First-principles data

crystal	space group	system	method	remark	cell volume per atom [Å^3/atom]	measured
MnIrO4	Cmmm	-	r2SCAN	-	10	-
Cr1 Zn12	Im-3	-	PET-OMat-S (machine-learned potential)	not the ground state	16	-
Ba2IrZn	R3m	-	r2SCAN+rVV10	-	36	-
B2 RhAl	Pm-3m	under uniaxial strain of +1% in the [110] direction	PBEsol	-	13	-
C2 Si1 Ti3	P6$_3$/mmc	under 1.5 GPa pressure	PET-OMat-S (machine-learned potential)	-	12	C2 Si1 Ti3 (P63/mmc) at ambient pressure: volume 11.89 Å³/atom (diffraction)
Au2 F8 Mg1	C2/m	-	BEEF-vdW	-	15	Au2 F8 Mg1 (P21/c): volume 14.02 Å³/atom (diffraction)
Cd1 Te1	-	-	HSE06+D3	-	33	volume 34.01 Å³/atom (diffraction)
Br6 Na1 Ti1 Tl2	P-1	-	r2SCAN+U+rVV10	-	30	-
Ni3 Pd1 Si2	P4mm	-	r2SCAN	-	12	-
Li6 O1 Te2	P-3m1	-	SevenNet-l3i5 (machine-learned potential)	-	17	-
As4 Hf3 Mg1	Pm-3m	-	r2SCAN	-	20	-
ordered Pt$_3$Sn$_{0.5}$Ge$_{0.5}$	P4/mmm	-	r2SCAN	-	16	-
Na2 S3	C2/c	-	r2SCAN+rVV10	-	21	-
Co5 Pt1 Te12	C2/m	-	r2SCAN+rVV10	-	24	-
C1 Ca1 Mn1	P4/nmm	-	r2SCAN+rVV10	-	16	-
F8 Rh1 Zn2	C2/m	-	r2SCAN	-	12	-
CsLiCu2Br4	I222	+0.5% uniaxial strain along [100]	vdW-DF3-opt1	-	30	-
Ag1 Cu1 Zr2	Pmma	-	r2SCAN	-	19	-
Al1 Lu1	Pm-3m	under uniaxial strain of -0.8% in the [001] direction	SCAN+rVV10	-	21	-
Cu3 Si1	I4/mmm	-	PBEsol	-	11	-
Ba1 S1 Te2	P-42$_1$m	-	r2SCAN+rVV10	-	33	-
Au1 Cl6 Cu1 K2	I4/mmm	-	HSE06	-	28	-
ordered Mg$_{0.5}$Cd$_{0.5}$Se	Amm2	-	HSE06	-	29	-
Pb2 Sr1 Te3	P-3m1	-	HSE06	-	36	-
Cd3Cu2O5	Immm	-	PBEsol	-	12	-
orthorhombic La$_2$Ti$_2$O$_7$	Cmc2$_1$	-	r2SCAN	-	13	La2Ti2O7 (P21): volume 12.65 Å³/atom (diffraction)
AgCSO3F3	R-3	-	r2SCAN+rVV10	-	14	volume 14.78 Å³/atom (100 K, diffraction)
In2 Pt2 Te5	P-3m1	-	r2SCAN+rVV10	-	28	-
Ag1 Ga1 Pd1 Zn1	F-43m	-	optB88-vdW	-	16	-
Mo1 S2 Se2 V1	P3m1	under 4 GPa pressure	HSE06+D3(BJ)	-	17	-
Al1 La3	I4/mmm	-	BEEF-vdW	-	31	-
HfPS	P4/nmm	-	PBEsol	-	16	-